Calculated properties

orthorhombic ZrCu6Al6 (Immm, #71) was studied in r2SCAN, where its shear modulus equals 87.1 GPa, its Young's modulus equals 215 GPa, its Poisson ratio equals 0.24, its density equals 5.86 g/cm³, its hydrostatic bulk modulus equals 136 GPa and its universal anisotropy index equals 0.14.

Within PBEsol+U, tetragonal LaLuCu2O2Te2 (P4mm, #99) is found to have a calculated smallest direct gap of 1.559 eV.

orthorhombic Ca5Ge2Te2 (Cmce, #64) was studied in r²SCAN+rVV10, where its nearest neighbours (Ge–Ge) equals 2.68 Å, its nearest neighbours (Ca–Ge) equals 3.08 Å and its nearest neighbours (Ca–Te) equals 3.19 Å.

trigonal Si3C (P3m1, #156) (under an applied pressure of 3 GPa) was studied in PBEsol (remark: doubtful: the cell's symmetry or starting geometry may have kept it from a lower structure), where its volume equals 14.1 Å³ per atom.

Ta4Al5 (I4/mmm) was studied in r2SCAN, where its absorption of a small sphere in water (400 to 700 nm) equals 12 μm²/μm³ and its absorption of a small sphere in water (700 to 1350 nm) equals 4.9 μm²/μm³.

Within r²SCAN+rVV10, hexagonal PdO2 (P63mc, #186) is found to have an electrons per atom (filled shells, Pd 4d) of 7.9, a band centre from the valence band top (filled shells, Pd 4d) of -3.77 eV, an electrons per atom (filled shells, O 2p) of 4.7 and a band centre from the valence band top (filled shells, O 2p) of -3.45 eV.

inverse perovskite Sc3InC(110) (top layer half a layer of Sc, then ScInC) was studied in r2SCAN, where its surface energy equals 1.88 J/m².

Within vdW-DF-cx, hexagonal TaSe2 (P63/mmc, #194) is found to have a barrier to sliding of 3.02 meV/Å² and a barrier to sliding, at the harder gap if there are two of 3.02 meV/Å².

Within r2SCAN, Na2Sc2TiS6 (C2/m) is found to have a formation energy of -1.86 eV per atom.

Within r²SCAN+rVV10, C5H4MnN2O5 (P21) is found to have a volume of 10.1 Å³ per atom. In experiments on it, the volume is 10.62 Å³/atom (293 K, diffraction).

triclinic C8H5Mn2NO8 (P-1, #2) was studied in r²SCAN+rVV10 shifted to the HSE06 gap, where its calculated onset above band gap equals 0.00 eV, its onset of direct absorption at 10 per μm equals 4.84 eV, its direct absorption at 589 nm equals 0.00 per μm and its efficiency of an ideal solar cell 0.5 μm thick by direct absorption equals 10.4 %.

Within r²SCAN+rVV10, KBrCl6 (C2/m) is found to have a volume of 29.9 Å³ per atom.

Within r²SCAN+SOC, electrons in Ca2AsPO7 (Cm) is found to have a Seebeck coefficient at 300 K (doping 1e+18 per cm³) of -423 μV/K, a Seebeck coefficient at 300 K (doping 1e+19 per cm³) of -231 μV/K and a Seebeck coefficient at 300 K (doping 1e+20 per cm³) of -79 μV/K.

monoclinic W2Co3Ir3 (Pm, #6) was studied in r2SCAN, where its magnetic moment equals 0.00 μB per atom.

tetragonal LiCrSiO4 (P4122, #91) was studied in r²SCAN+U, where its formation energy equals -2.70 eV per atom.

A substitutional iridium impurity at the rhodium site in tetragonal RhPt3 (I4/mmm, #139) (substituted fraction x = 1/8) was studied in r²SCAN+rVV10, where its density of states within about 0.4 eV of the Fermi level equals 1.506 states/eV per atom.